Experimental results

When In4Br7 (R-3m, hexagonal axes, Z = 6, diffraction) is measured, the unit cell volume is 2316 Å³.
When H2C3NO (Fdd2, 224 atoms per cell, diffraction) is measured, the unit cell volume is 2569 Å³.
Researchers measured LiBH4 (hexagonal, P63mc, 12 atoms per cell, 408 K, synchrotron X-ray diffraction) and found that its unit cell volume is 110 Å³.
Researchers measured B6C (Cmcm, Z = 8, diffraction) and found that its unit cell volume is 459.8 Å³.
Researchers measured H11C4NO2 (P21/c, Z = 4, 200 K, diffraction) and found that its unit cell volume is 572.7 Å³.
Researchers measured LaPdO3 (Pnma, Z = 4, diffraction) and found that its unit cell volume is 257.2 Å³.
Researchers measured C10H7O (P-1, Z = 2, 293 K, diffraction) and found that its unit cell volume is 363.5 Å³.
Researchers measured Na2Al2As3 (P21/c, 56 atoms per cell, diffraction) and found that its unit cell volume is 1271 Å³.
When Pr5Si4 (P41212, Z = 4, diffraction) is measured, the unit cell volume is 934.8 Å³.
When Co (hexagonal, P63/mmc, 2 atoms per cell) is measured, the unit cell volume is 22.15 Å³.
When Ce6Mg23Sb (Fm-3m, Z = 4, 298 K, diffraction) is measured, the unit cell volume is 3130 Å³.
When Bi2Ir2O7 (pyrochlore, Fd-3m, 88 atoms per cell, powder, X-ray diffraction) is measured, the unit cell volume is 1103 Å³.
When Ba2MnUO6 ((NH4)3FeF6 type, Fm-3m, 40 atoms per cell) is measured, the unit cell volume is 607.4 Å³.
When Nb3Pt (Pm-3n, Z = 2) is measured, the unit cell volume is 136.8 Å³.
When FeCO3 (R-3c, hexagonal axes, Z = 6, single crystal, single-crystal X-ray diffraction) is measured, the unit cell volume is 292.1 Å³.
When Rb2SiF6 (Fm-3m, 36 atoms per cell, 298 K, X-ray powder diffraction) is measured, the unit cell volume is 603.8 Å³.
Researchers measured Na2GeTeO6 (P-31c, Z = 2, diffraction) and found that its unit cell volume is 239.1 Å³.
Researchers measured La (hexagonal, ABAC stacking, P63/mmc, 4 atoms per cell, 293 K) and found that its unit cell volume is 149.3 Å³.
Researchers measured CO2 (cubic, Pa-3, 12 atoms per cell) and found that its unit cell volume is 179.4 Å³.
When BaEr2CoO5 (Pnma, 36 atoms per cell, diffraction) is measured, the unit cell volume is 490.8 Å³.
Researchers measured RbPdF3 (cubic perovskite, Pm-3m, Z = 1) and found that its unit cell volume is 79.4 Å³.
When CsHgBr3 (perovskite, Pm-3m, 5 atoms per cell, cubic perovskite cell) is measured, the unit cell volume is 193.1 Å³.
Researchers measured Cu3SbS4 (I-42m, Z = 2, single crystal, four-circle single-crystal X-ray diffraction) and found that its unit cell volume is 312 Å³.
Researchers measured MgNi2 (Ni2Mg type, P63/mmc, Z = 8) and found that its unit cell volume is 317.2 Å³.